First-principles data

Ni3Pb2S2 (space group R-3m) by PET-OMAD-S (machine-learned potential) -> entropy at 298.15 K 271.46 J/(mol K)
wurtzite BP (space group P6$_{3}$mc, No. 186), P = 16 GPa by GGA-PBEsol -> entropy at 298.15 K 18.698 J/(mol K) [measured: BP (zincblende, F-43m) at ambient pressure: standard entropy = 26.8 J/(mol K) (298.15 K)]
AlH$_{3}$ (space group R$\bar{3}$c, No. 167), P = 4.5 GPa by LDA -> entropy at 298.15 K 29.060 J/(mol K) [measured: AlH3 (R-3c) at ambient pressure: standard entropy = 7.18 cal/(mol K) (298 K)]
WMo$_{2}$ (space group I4/mmm, No. 139) by PET-OMAD-S (machine-learned potential) -> entropy at 298.15 K 91.23 J/(mol K)
KYS2 (space group R-3m) by GGA-PBEsol -> entropy at 298.15 K 126.72 J/(mol K)
ScGaN$_{2}$ (space group R$\bar{3}$m, No. 166) by PET-OMAD-S (machine-learned potential) -> entropy at 298.15 K 71.72 J/(mol K)
AlB2-type ScB2 (space group P6/mmm), at 20 GPa by PET-OMAD-S (machine-learned potential) -> entropy at 298.15 K 28.848 J/(mol K)
CaBe$_{2}$As$_{2}$ (space group P$\bar{3}$m1, No. 164) by GGA-PBEsol -> entropy at 298.15 K 121.05 J/(mol K)
GeSi$_{3}$ (space group P3m1, No. 156) by PET-OMAD-S (machine-learned potential) -> entropy at 298.15 K 94.16 J/(mol K)
GaBP$_{2}$ (space group P3m1, No. 156) by PET-OMAD-S (machine-learned potential) -> entropy at 298.15 K 79.24 J/(mol K)
LiHF$_{2}$ (space group R$\bar{3}$m, No. 166) by GGA-PBEsol -> entropy at 298.15 K 66.20 J/(mol K) [measured: standard entropy = 71.12 J/(mol K) (298.15 K, National Bureau of Standards evaluation of calorimetric data)]